Computed values

crystal, symmetry, system, functional, result, experiment
AlCaRh2, #123, -, DFT-r2SCAN, V/N 16 A^3/atom, -
calcium metagermanate perovskite, #62, n-type conduction, r²SCAN with spin–orbit coupling, (PF/τ)_max (300 K) 3.0 ×10¹⁰ W/(m K² s); (PF/τ)_max (600 K) 8.4 ×10¹⁰ W/(m K² s); (PF/τ)_max (900 K) 15 ×10¹⁰ W/(m K² s), -
B2Nb2Ni3, #65, -, DFT-r2SCAN, "perceptual lightness L* 80; CIELAB a* (+ red, − green) 0.00; CIELAB b* 3; CIE 1976 a,b chroma 3", -
CoSc3Zn2, #123, -, DFT-HSE06, DOS near EF (about ±0.2 eV) 0.405 states/eV per atom; spin polarization P close to the Fermi level 16.80 %; maximum atom-resolved spin moment 1.578 μ_B, -
antimony pentafluoride (SbF5), #15, n-type conduction, HSE06 with spin–orbit coupling, (PF/τ)_max (300 K) 3.8 ×10¹⁰ W/(m K² s); (PF/τ)_max (600 K) 10 ×10¹⁰ W/(m K² s); (PF/τ)_max (900 K) 18 ×10¹⁰ W/(m K² s), -
AgCuInSc, #216, ε_biax = +1% in the (001) plane, r²SCAN+SOC, calculated electronic band gap 0.0 eV, -
demicheleite-(Br) (BiSBr), Pnma, -, DFT-HSE06, calculated electronic band gap 2.8 eV, band gap 1.95 eV (experimental value quoted from Springer Materials)
PbSnS3, Pnma, holes, HSE06 with spin–orbit coupling, "S (300 K, doping 1e+18 cm⁻³) 520 μV/K; S (300 K, doping 1e+19 cm⁻³) 324 μV/K; S (300 K, doping 1e+20 cm⁻³) 140 μV/K; S (300 K, doping 1e+21 cm⁻³) 21 μV/K", -